Calculated properties

tetragonal ordered Mg0.75Zn0.25O [P4/mmm], -2.4% biaxial strain in the (001) plane by rigid-ion Morse (force field) -> cell volume per atom 9.1 Å³ per atom
chalcopyrite zinc germanium arsenide by HSE06 with spin-orbit coupling -> calculated energy gap 1.03 eV [experimental value: band gap = 1.16 eV (thermal gap, extrapolated to 0 K, conductivity)]
cubic Cl4 Li2 Mg1 [Fd-3m] by r2SCAN+U, scaled to measurement -> r²SCAN+U emission energy E_em of Mn²⁺ 2.50 eV
tetragonal Au2 Ca1 F12 [P-4m2] by HSE06 -> calculated direct gap E_g^dir 3.79 eV
monoclinic cobalt metaborate (CoB2O4) [P21/c] by r2SCAN+U -> total magnetic moment per atom 0.00 Bohr magnetons per atom
Ga2BAs3 [Imm2], (100) surface, 3.8 Å film by PBE -> γ_surf 0.44 J/m^2
rhombohedral Au1 Cs3 Te2 [R-3c] by r2SCAN+rVV10 -> ΔE_f -1.02 eV per atom
trigonal ordered Mg0.5Zn0.5O [P3m1], +1% biaxial strain in the (0001) plane by PET-OMat-S (machine-learned potential) -> cell volume per atom 12.4 Å³ per atom
rhombohedral Be16 C9 U1 [R-3m], wavelength: 633, thickness: 10 by r2SCAN (remark: only rough, in a semimetal) -> ω_p,mid/ω_p,max (principal values) 1
cubic Cs2 F6 Lu1 Rb1 [Fm-3m] by r2SCAN -> electronic dielectric constant 2.14, lowest optical phonon frequency at Γ -66 cm^-1, highest zone-centre phonon wavenumber with the longitudinal-optical (LO) correction 504 cm^-1
antifluorite Li2S [Fm-3m], -1% uniaxial strain along [111] by GW (G₀W₀@PBE) -> calculated energy gap 5.05 eV
orthorhombic copper(I) sulfate (Cu2SO4) [Fddd], two-dimensional structure, 1 layer by r2SCAN+D4 -> cleavage energy E_cl 0.57 J/m^2
orthorhombic Ac1 Cd1 In1 O4 [Pmc21] by r2SCAN -> calculated direct gap E_g^dir 2.24 eV
triclinic As7 Rb3 [P1] by r2SCAN+rVV10 -> cell volume per atom 35.3 Å³ per atom [experimental value: As7 Rb3 (P21/c): volume = 33.38 Å³/atom (diffraction)]
tetragonal Ge1 N4 Sn2 [I-42d] by SevenNet-l3i5 (machine-learned potential) -> bulk modulus 138 GPa
orthorhombic FeV2O4 by r2SCAN+U -> volumetric mass density 4.85 g/cm^3, formation energy with respect to competing phases -38 meV atom⁻¹ [experimental value: FeV2O4 (spinel, Fd-3m): density = 4.89 g/cm³ (X-ray density)]
orthorhombic Cs1 Nb1 O6 Te1 [Imma] by r2SCAN -> bulk modulus 129 GPa
CuGaAsCl [I212121] by PET-OMat-S (machine-learned potential) -> lowest zone-center optical phonon frequency (negative if imaginary) 12.47 cm^-1
tetragonal Lu1 N2 Ti1 [P4/mmm] by PBEsol -> cell volume per atom 11.1 Å³ per atom
orthorhombic Cu4 Ga4 Tm3 [Immm] by r2SCAN -> cell volume per atom 17.2 Å³ per atom
hexagonal Pt2 W1 [P63/mmc], no spin by r2SCAN -> volumetric mass density 20.56 g/cm^3, cohesive energy per atom 6.60 eV per atom, electronic density of states at the Fermi level N(E_F) 1.113 per eV per atom
rock-salt cadmium selenide(001) slab, 14.2 Å film by AM05 -> workfunction 4.87 eV
trigonal Al1 Ca1 H1 Si1 [P3m1], -3% biaxial strain in the (0001) plane by PBEsol+D3 -> electron band mass 0.36 m0
matlockite-type barium fluoroiodide [P4/nmm] by HSEsol -> ΔE_f -3.11 eV per atom